Simulation summary

At the r2SCAN+rVV10 level, Ga2O3–SnO2 glass (77 mol% Ga2O3, 23 mol% SnO2) (remark: a learned potential made the glass) shows a density of 5.510 g/cm³, a Young's modulus of 119.438 GPa, a mean coordination of the cations of 4.782, a mean bond length of 1.921 Å and a formation energy of -1.972 eV/atom. According to HSE06, nitrogen on the oxygen site complexed with sodium on the zinc site in wurtzite ZnO (remark: shallow levels aren't counted) has a lowest stable charge of -1 e. At the r²SCAN level, Mg6 Rh1 Sb2 in P-62m, no. 189 shows an interband ε2 (0.5 eV) of 51, an interband ε2 (0.75 eV) of 31, an interband ε2 (1 eV) of 15, an interband ε2 (1.25 eV) of 12, an interband ε2 (1.5 eV) of 14 and an interband ε2 (2 eV) of 14. According to r2SCAN+U, alpha-AgNpO2(SeO3) has a calculated least direct gap of 2.61 eV and a calculated band gap with spin-orbit coupling of 2.48 eV. At the r²SCAN level, Zr3Lu deposited on a-Al2O3 (remark: a learned potential made the glass; this method failed a lab check: effective work function on HfO₂) shows an effective work function of 3.706 eV. According to r2SCAN+rVV10, P-4m2 Si3Ge(112) [diamond structure (110)] on a Pbca HfO2(010) substrate has a work of separation of 1.85 J/m², a shortest distance across of 1.71 Å and an interface dipole of 1.48 eV. According to r²SCAN, Al1 Ga3 Hf3 in Cmcm, no. 63 has a states at Fermi level with spin-orbit coupling of 0.45 per eV per atom. At the r²SCAN level, Fe1 Ir1 Ti4 in P4/mmm, no. 123 shows a field gradient's asymmetry (Fe) of 0.00. At the PBE0 level, Mg on Zn's site next to interstitial H in InGaZnO4 in P2/m (an ordered alloy) shows a binding energy (positive if they attract) (Mg_Zn(0) + H_i(+1) → Mg_Zn–H_i(+1)) of 0.01 eV. According to HSE06, Co3 O6 Te1 in C2/c, no. 15 has a sizes of the largest moments within atomic spheres (Co) of 2.61 μB. When Co3 O6 Te1 (R3) is measured, the ordered moment is 2.87 μB (for Co, 1.5 K, neutron powder diffraction). According to r2SCAN+rVV10, La1 P1 S4 in I41/acd, no. 142 has a bulk modulus of 40 GPa. At the r²SCAN level, L21 Ir2MnGa(110) surface (terminated by Ir2MnGa over Ir2MnGa) shows a work function of 4.92 eV.